Computed values

r2SCAN gives BaSc<sub>2</sub>F<sub>8</sub> (C2/m) an electron mass (at 12° from c) of 2.6 m_e and an electron mass (at 12° from the normal to the bc plane) of 11 m_e.
LDA predicts that MgScCu<sub>2</sub> (Fm-3m) (under biaxial strain of +2% in the (111) plane) has a density of states within about 0.2 eV of the Fermi level of 0.739 states/eV per atom and a mean Fermi velocity of 4.589 10⁵ m/s.
r2SCAN gives ordered Mg<sub>0.5</sub>Zn<sub>1.5</sub>Au (Immm) a nearest neighbours (Zn–Zn) of 2.54 Å, a nearest neighbours (Au–Zn) of 2.58 Å and a nearest neighbours (Mg–Au) of 2.79 Å.
r2SCAN predicts that MgRh<sub>3</sub>In<sub>3</sub> (R-3m) has a bulk modulus of 132 GPa.
r2SCAN predicts that NiPt (P4/nmm) has a mean Bader basin volume (Ni) of 10.3 Å³ and a mean Bader basin volume (Pt) of 15.8 Å³.
a hybrid's calculation of manganese's light (HSE06 ΔSCF on r2SCAN+U's structure, scaled to measurement) predicts that Mg<sub>2</sub>ZnS<sub>3</sub> (Cmc2<sub>1</sub>) has an energy of Mn²⁺'s emission of 2.205 eV.
r2SCAN gives Zr<sub>4</sub>C<sub>2</sub>TeSe (P-6m2) a volume of 17.4 Å³ per atom.
r2SCAN+U gives manganese(II) hexafluoroarsenate (I-42d) a Neel temperature of 0.42 K, a mean field temperature of 0.58 K, a Curie Weiss temperature of -0.22 K, a magnon bandwidth of 0.079 meV and a fastest magnon speed of 0.028 km/s.
r2SCAN predicts that CdHg2Zn2Se5 (I-4m2) (on the lattice of MgHg2Zn2Se5) has a mean distance to the nearest neighbour of 2.547 Å and a mean distance from the Cd site to its 4 nearest neighbours of 2.621 Å.
r2SCAN gives the CaCu<sub>3</sub>O<sub>4</sub> (1 0 0) surface (Pm-3n) (outermost layer a half-occupied layer of CaCu<sub>2</sub>, subsurface CuO<sub>4</sub>) a moment within spheres of topmost atoms (Cu) of 0.41 μB.
r2SCAN with HSE06 band edges gives a vanadium-on-Zn substitution in Zn<sub>2</sub>Ge<sub>2</sub>As<sub>3</sub>P (C2) a zero phonon line (hole capture at charge 0) of 0.74 eV, a relaxation energy (hole capture at charge 0) of 0.15 eV, a mean phonon energy (hole capture at charge 0) of 23 meV, a lower bound on the Huang Rhys factor (hole capture at charge 0) of 6.4, a classical barrier to nonradiative capture (hole capture at charge 0) of 0.58 eV and an emission peak if radiative (hole capture at charge 0) of 0.59 eV.
r2SCAN+rVV10 gives glassy Ge–Si–Te (27 at.% Ge, 37 at.% Si and 36 at.% Te) (remark: a learned potential made the glass; this method failed its lab check; its conductivities tend to be low) a Allen-Feldman thermal conductivity (600 K) of 0.175 W/(m K).
r2SCAN gives wurtzite magnesium sulfide (P6<sub>3</sub>mc) a largest shear thickness coupling k2 of 9.5 %, a largest clamped film e31f of 0.56 C/m² and a largest harvesting figure of 4.9 GPa.
r2SCAN predicts that the U<sub>4</sub>Al<sub>7</sub>Si<sub>5</sub> (1 0 1) surface (I4/mmm) (outermost layer 2 Al, subsurface 2 U) has a work function of 3.06 eV.
r2SCAN predicts that ordered BaMg<sub>0.2</sub>Zn<sub>0.8</sub> (P4/mmm) has a bulk modulus of 21 GPa.
r2SCAN+rVV10 shifted to the HSE06 gap gives SrSe<sub>2</sub> (Pnma) a computed onset above band gap of 0.22 eV, an onset of direct absorption at 10 per μm of 1.38 eV and an efficiency of an ideal solar cell 0.5 μm thick by direct absorption of 24.6 %.